crystal  space group  system  theory  result  expt.
strontium copper ruthenium oxide Sr2CuRuO6  I4/m, No. 87  -  r2SCAN+U  energy above hull 15 meV/atom; states at Fermi level 0.48 per eV per atom; unenhanced Sommerfeld coefficient 11.2 mJ/(mol K²); density 5.96 g/cm³  -
titanium tin arsenide TiSnAs  P4/nmm, No. 129  -  r2SCAN meta-GGA  energy above hull 142 meV/atom; cohesive energy 4.17 eV/atom; states at Fermi level 0.58 per eV per atom; unenhanced Sommerfeld coefficient 4.11 mJ/(mol K²); density 6.38 g/cm³; formation energy with spin-orbit coupling -0.565 eV/atom  -
barium iron rhodium phosphide BaFeRhP2  I-4m2, No. 119  -  PBEsol+DMFT  electronic heat capacity coefficient γ 5.580 mJ/(mol K²)  -
calcium rhodium silicide Ca3Rh2Si4  C2/m, No. 12  -  r2SCAN meta-GGA  energy above hull 88 meV/atom; cohesive energy 4.74 eV/atom; states at Fermi level 0.40 per eV per atom; unenhanced Sommerfeld coefficient 8.46 mJ/(mol K²); density 4.13 g/cm³  -
double perovskite MnNiLu2O6  -  -  harmonic phonons (r2SCAN+U, with PBEsol+U's Born charges)  ratio of the lowest phonon gap's upper edge to its lower (1 if there is no gap) by r2SCAN+U 1; zero-point energy by r2SCAN+U 65.7 meV per atom; vibrational entropy at 298 K by r2SCAN+U 192 J/(mol K); harmonic heat capacity at 298 K by r2SCAN+U 192 J/(mol K)  -
Y5Si2Se2  Cmce, No. 64  -  r2SCAN meta-GGA  energy above hull 102 meV/atom; cohesive energy 5.19 eV/atom; states at Fermi level 0.63 per eV per atom; unenhanced Sommerfeld coefficient 13.23 mJ/(mol K²); density 5.18 g/cm³  -
tantalum nickel telluride TaNi2Te3  P21/m, No. 11  -  r2SCAN+rVV10  energy above hull 2 meV/atom; cohesive energy 4.66 eV/atom; states at Fermi level 0.38 per eV per atom; unenhanced Sommerfeld coefficient 5.28 mJ/(mol K²); density 8.28 g/cm³; formation energy with spin-orbit coupling -0.374 eV/atom  -
TiWO4  C2/m  -  PBEsol+DMFT  electronic heat capacity coefficient γ 6.468 mJ/(mol K²)  -
intermetallic Mg6Pd5Zn  Immm, No. 71  -  r2SCAN meta-GGA  energy above hull 17 meV/atom; cohesive energy 3.30 eV/atom; states at Fermi level 0.32 per eV per atom; unenhanced Sommerfeld coefficient 9.1 mJ/(mol K²); density 6.45 g/cm³  -
intermetallic Sc3TiIn4  P4/mmm, No. 123  -  r2SCAN meta-GGA  energy above hull 10 meV/atom; cohesive energy 3.77 eV/atom; states at Fermi level 0.46 per eV per atom; unenhanced Sommerfeld coefficient 8.64 mJ/(mol K²); density 6.21 g/cm³  -
rhodium zinc boride Rh4ZnB3  Pmmm, No. 47  -  r2SCAN meta-GGA  energy above hull 47 meV/atom; cohesive energy 5.64 eV/atom; states at Fermi level 0.27 per eV per atom; unenhanced Sommerfeld coefficient 5.12 mJ/(mol K²); density 9.51 g/cm³  -
intermetallic MgNi2Al3  P4/mmm, No. 123  -  r2SCAN meta-GGA  energy above hull 105 meV/atom; cohesive energy 4.06 eV/atom; states at Fermi level 0.35 per eV per atom; unenhanced Sommerfeld coefficient 4.98 mJ/(mol K²); density 4.41 g/cm³  -
nickel gold fluoride NiAu2F8  P21/c, No. 14  -  r2SCAN+U  vibrational entropy (50 K) 35 J/(mol K); vibrational entropy (100 K) 97 J/(mol K); vibrational entropy (200 K) 206 J/(mol K); vibrational entropy (298 K) 290 J/(mol K); vibrational entropy (600 K) 462 J/(mol K); vibrational entropy (1000 K) 597 J/(mol K)  -
manganese platinum tin oxide MnPtSnO6  P42nm, No. 102  -  r2SCAN+U  isochoric heat capacity (50 K) 17.1 J/(mol K); isochoric heat capacity (100 K) 58.5 J/(mol K); isochoric heat capacity (200 K) 121.5 J/(mol K); isochoric heat capacity (298 K) 160.2 J/(mol K); isochoric heat capacity (600 K) 203.4 J/(mol K); isochoric heat capacity (1000 K) 216.9 J/(mol K)  -
YPdAl6  P4/mmm  -  r2SCAN meta-GGA  energy above hull 50 meV/atom; cohesive energy 4.19 eV/atom; states at Fermi level 0.19 per eV per atom; unenhanced Sommerfeld coefficient 3.60 mJ/(mol K²); density 3.96 g/cm³  -
praseodymium copper oxide Pr2Cu2O5  Pbam, No. 55  -  r2SCAN meta-GGA  isochoric heat capacity (50 K) 34.2 J/(mol K); isochoric heat capacity (100 K) 90.0 J/(mol K); isochoric heat capacity (200 K) 157.5 J/(mol K); isochoric heat capacity (298 K) 187.2 J/(mol K); isochoric heat capacity (600 K) 213.3 J/(mol K); isochoric heat capacity (1000 K) 220.5 J/(mol K)  -
inverse perovskite SnCa3O  -  -  r2SCAN meta-GGA  volume at 300 K 22.71 Å³/atom; density at 300 K 3.73 g/cm³; static bulk modulus 60 GPa; bulk modulus at 0 K 59 GPa; bulk modulus at 300 K 57 GPa; heat capacity at constant pressure at 300 K 117.5 J/(mol K)  volume 22.59 Å³/atom (diffraction)
lutetium manganese silicide LuMn2Si2  I4/mmm, No. 139  -  r2SCAN meta-GGA  energy above hull 0.0 meV/atom; cohesive energy 4.64 eV/atom; states at Fermi level 0.37 per eV per atom; unenhanced Sommerfeld coefficient 4.40 mJ/(mol K²); density 7.46 g/cm³  -
Mo2TiSiC2  P63/mmc, No. 194  -  PBEsol+DMFT  electronic heat capacity coefficient γ 9.012 mJ/(mol K²)  -
scandium carbide Sc4C3  I-43d, No. 220  -  r2SCAN meta-GGA  isochoric heat capacity (50 K) 12.6 J/(mol K); isochoric heat capacity (100 K) 51.1 J/(mol K); isochoric heat capacity (200 K) 109.2 J/(mol K); isochoric heat capacity (298 K) 137.2 J/(mol K); isochoric heat capacity (600 K) 163.8 J/(mol K); isochoric heat capacity (1000 K) 170.1 J/(mol K)  -
C4H20MnN2O10S2  P-1  -  r2SCAN+U+rVV10  vibrational entropy (50 K) 39 J/(mol K); vibrational entropy (100 K) 129 J/(mol K); vibrational entropy (200 K) 292 J/(mol K); vibrational entropy (298 K) 433 J/(mol K); vibrational entropy (600 K) 784 J/(mol K); vibrational entropy (1000 K) 1131 J/(mol K)  -
InNi3GeSi  P-6m2, No. 187  element: In  a learned potential, harmonic, on a structure that the potential relaxed and DFT didn't  ratio of the lowest phonon gap's upper edge to its lower (1 if there is no gap) by a learned potential 1.18; zero-point energy by a learned potential 36.2 meV per atom; vibrational entropy at 298 K by a learned potential 181.8 J/(mol K); mean frequency of In's vibrations by a learned potential 131 cm⁻¹; root-mean-square displacement of In along one axis at 298 K by a learned potential 0.088 Å  -
Rh2Sn5  C2/c  -  r2SCAN meta-GGA  energy above hull 92 meV/atom; cohesive energy 4.14 eV/atom; states at Fermi level 0.41 per eV per atom; unenhanced Sommerfeld coefficient 6.86 mJ/(mol K²); density 8.80 g/cm³; formation energy with spin-orbit coupling -0.252 eV/atom  -
sodium copper mercury fluoride NaCu2HgF8  I422, No. 97  -  r2SCAN meta-GGA  energy above hull 31 meV/atom; cohesive energy 3.28 eV/atom; states at Fermi level 0.45 per eV per atom; unenhanced Sommerfeld coefficient 12.7 mJ/(mol K²); density 5.62 g/cm³; formation energy with spin-orbit coupling -1.910 eV/atom  -